Reported measurements

Be (Im-3m): Enthalpy of the hcp to bcc transformation of beryllium at its transition (1538 K, ambient pressure), H(bcc) minus H(hcp); positive means hcp lies lower (Abey's 1984 measurement) | experimental | value 7950 J/mol
SrO (Fm-3m): Sr-rich-side subregular (Margules) mixing-enthalpy parameter B of rock-salt Sr1-xCaxO, in dH_mix = x(1-x)[A x + B(1-x)] per mole of cations, x the Ca fraction; equals the enthalpy of dissolving a mole of CaO in SrO at infinite dilution, positive = endothermic. It is the temperature-independent term of the excess Gibbs energy fitted to the measured miscibility gap, not a calorimetric value | experimental | value 24915 J/mol
Cr (Im-3m, 1725 K): Maximum molar excess Gibbs energy of mixing of the bcc Cr-Fe solid solution, at 51 at.% Cr (49 at.% Fe) and 1725 K; positive means less stable than an ideal solution | experimental | value 2525 J/mol
Pt (Fm-3m, polycrystal, 573 K): Partial molar Gibbs energy of mixing of Ag (RT ln a, ideal configurational term included) in the fcc Pt-rich solid solution with 1 at.% Ag at 573 K, per mole of Ag and relative to pure solid Ag (negative means a lower chemical potential than in pure Ag; the Ag activity is 0.38, far above the ideal 0.01) | experimental | value -4605 J/mol
Pt (Fm-3m, polycrystal, 673 K): Partial molar Gibbs energy of mixing of Ag (RT ln a, ideal configurational term included) in the fcc Pt-rich solid solution with 1 at.% Ag at 673 K, per mole of Ag and relative to pure solid Ag (negative means a lower chemical potential than in pure Ag; the Ag activity is 0.55, far above the ideal 0.01) | experimental | value -3300 J/mol
BaTiO3 (P4mm, 252 K): Enthalpy absorbed on heating through the orthorhombic to tetragonal ferroelectric transition with 5% of Ba replaced by Pb; pure BaTiO3 gave 163 J/mol in the same study | experimental | value 130 J/mol
C (P63/mmc, 298.16 K): Enthalpy of the transition from hexagonal graphite to cubic diamond at 298.16 K and ambient pressure, H(diamond) minus H(graphite), per mole of carbon atoms; positive means diamond lies higher (uncertainty 85 J/mol) | experimental | value 1896 J/mol
Be (P63/mmc, 1542 K): Enthalpy of the hcp to bcc transformation of beryllium, H(bcc) minus H(hcp), at the transition temperature of 1269 °C and ambient pressure; positive means bcc lies higher (uncertainty 500 J/mol) | experimental | value 6100 J/mol